First-principles data

r2SCAN+rVV10 predicts that ordered Ba$_3$PtBr$_{1.5}$Cl$_{0.5}$ (C2/m, no. 12) has an energy above the hull (EAH) of 33 meV per atom, a cohesive energy of the solid of 4.26 eV atom⁻¹, a total DOS at the Fermi energy of 0.43 per eV per atom, a bare Sommerfeld coefficient of 6.12 mJ/(mol K²), a density ρ of 5.79 g/cm³ and a ΔE$_f$ with SOC of -1.631 eV atom⁻¹.

DFT (r2SCAN) predicts that CaRuAl$_{11}$ (C2/m, no. 12) has an energy above the hull (EAH) of 41 meV per atom, a cohesive energy of the solid of 3.93 eV atom⁻¹, a total DOS at the Fermi energy of 0.38 per eV per atom, a bare Sommerfeld coefficient of 11.7 mJ/(mol K²) and a density ρ of 3.33 g/cm³.

DFT (r2SCAN) gives V$_3$Ni$_7$ (C2/m, no. 12) an energy above the hull (EAH) of 58 meV per atom, a cohesive energy of the solid of 4.83 eV atom⁻¹, a total DOS at the Fermi energy of 0.64 per eV per atom, a bare Sommerfeld coefficient of 15.1 mJ/(mol K²) and a density ρ of 8.42 g/cm³.

DFT (r2SCAN) gives MgRh$_6$Cu (C2/m, no. 12) an energy above the hull (EAH) of 47 meV per atom, a cohesive energy of the solid of 4.88 eV atom⁻¹, a total DOS at the Fermi energy of 0.88 per eV per atom, a bare Sommerfeld coefficient of 16.64 mJ/(mol K²) and a density ρ of 10.7 g/cm³.

r2SCAN+U predicts that MnCrGeO$_6$ (P4$_2$nm, no. 102) has a vibrational entropy S$_{vib}$ at T = 50 K of 2.7 J/(mol K), a vibrational entropy S$_{vib}$ at T = 100 K of 17.1 J/(mol K), a vibrational entropy S$_{vib}$ at T = 200 K of 68.4 J/(mol K), a vibrational entropy S$_{vib}$ at T = 298 K of 121.5 J/(mol K), a vibrational entropy S$_{vib}$ at T = 600 K of 249.3 J/(mol K) and a vibrational entropy S$_{vib}$ at T = 1000 K of 356.4 J/(mol K).

PBEsol+DMFT gives tetragonal antiperovskite Cr$_3$NAs a linear specific heat coefficient γ of 22.295 mJ/(mol K²).

DFT (r2SCAN) gives CuS2 (Pnnm) a vibrational entropy S$_{vib}$ at T = 50 K of 7.8 J/(mol K), a vibrational entropy S$_{vib}$ at T = 100 K of 28.5 J/(mol K), a vibrational entropy S$_{vib}$ at T = 200 K of 64.8 J/(mol K), a vibrational entropy S$_{vib}$ at T = 298 K of 90.9 J/(mol K), a vibrational entropy S$_{vib}$ at T = 600 K of 140.1 J/(mol K) and a vibrational entropy S$_{vib}$ at T = 1000 K of 177.9 J/(mol K).

PBEsol+DMFT gives Ti2GaAl (Fm-3m) a linear specific heat coefficient γ of 16.720 mJ/(mol K²).

DFT (r2SCAN) gives Sr2AgIn7 (P-4m2) an energy above the hull (EAH) of 9 meV per atom, a cohesive energy of the solid of 2.73 eV atom⁻¹, a total DOS at the Fermi energy of 0.25 per eV per atom, a bare Sommerfeld coefficient of 5.9 mJ/(mol K²) and a density ρ of 6.46 g/cm³.

In the lab, Ag2MoO4 (Fd-3m) shows a standard entropy of 219.9 J/(mol K) (298.15 K, low-temperature calorimetry). r2SCAN, harmonic gives beta-silver molybdate (Ag2MoO4) a ratio of upper to lower edge energy of the lowest-energy phonon gap with the r2SCAN meta-GGA (taken as 1 if gapless) of 1.42, a r2SCAN zero-point vibrational energy of 52.5 meV per atom and a lattice vibrational entropy (r2SCAN, T = 298 K) of 226.8 J/(mol K).

DFT (r2SCAN) predicts that Zr$_2$Mo$_3$Si$_4$ (Pnma, no. 62) has an energy above the hull (EAH) of 0.0 meV per atom, a cohesive energy of the solid of 5.94 eV atom⁻¹, a total DOS at the Fermi energy of 0.51 per eV per atom, a bare Sommerfeld coefficient of 10.89 mJ/(mol K²) and a density ρ of 6.89 g/cm³.

DFT (r2SCAN) gives MgZr5Ru4 (P4/mmm) an energy above the hull (EAH) of 38 meV per atom, a cohesive energy of the solid of 6.08 eV atom⁻¹, a total DOS at the Fermi energy of 0.26 per eV per atom, a bare Sommerfeld coefficient of 6.2 mJ/(mol K²) and a density ρ of 8.09 g/cm³.